Simulation summary

KClO4 (Cmcm) | DFT-r2SCAN | magnetic moment 0.00 μB per atom
CaPaPt2P2 (P-3m1) | DFT-r2SCAN | magnetic moment 0.14 μB per atom
K4Co3F12 (C2/m) | r2SCAN+U (remark: the magnetic order is undecided) | magnetic moment 0.26 μB per atom
AcRu4P12 (Im-3) | DFT-r2SCAN | magnetic moment 0.00 μB per atom
Lu2ZnZrO6 (R3) | DFT-HSE06 | magnetic moment 0.00 μB per atom
KAg2PS4 (I-42m) | DFT-HSE06 | magnetic moment 0.00 μB per atom
W3CrN4 (C2/m), at p = 10 GPa | DFT-PBEsol | magnetic moment 0.00 μB per atom
SbIO2F4 (P-1) | r2SCAN+D4 | magnetic moment 0.00 μB per atom
ε-TiH2 (I4/mmm) | DFT-r2SCAN | magnetic moment 0.00 μB per atom
Ti2Re (P-3m1) | DFT-r2SCAN | magnetic moment 0.00 μB per atom
CsSi2O3N (I212121) | r2SCAN+rVV10 | magnetic moment 0.00 μB per atom
LiAl(SO4)2 (Cm) | PBE0 | magnetic moment 0.00 μB per atom
GeIBr (P3m1) | r2SCAN+rVV10 | magnetic moment 0.00 μB per atom
Be2CrF6 (C2/m) | r2SCAN+U | magnetic moment 0.00 μB per atom
BaRh3O6 (C2/m) | r2SCAN+rVV10 (remark: the magnetic order is undecided) | magnetic moment 0.10 μB per atom
Y3AsS2 (Immm) | DFT-PBEsol | magnetic moment 0.00 μB per atom
Fe2Co4GaSi (I41/amd) | DFT-r2SCAN | magnetic moment 1.38 μB per atom
PdClF (Pmn21) | DFT-r2SCAN | magnetic moment 0.00 μB per atom
Ni2MnO3 (P-3m1) | r2SCAN+U | magnetic moment 0.00 μB per atom
TaBe2C2 (P-3m1) | DFT-r2SCAN | magnetic moment 0.00 μB per atom
PmAg5Zn (P42/mmc) | DFT-r2SCAN (remark: 4f moments left out) | magnetic moment 0.00 μB per atom
cubic perovskite BaFeO3 | DFT-r2SCAN | magnetic moment 0.80 μB per atom [experiment: saturation moment per atom = 0.7 μB (cubic perovskite, powder, in a saturating field, magnetisation)]
Cs2Pt3Te2O12 (P-1) | DFT-r2SCAN | magnetic moment 0.00 μB per atom
SrLu2Al2O7 (I4/mmm) | DFT-r2SCAN | magnetic moment 0.00 μB per atom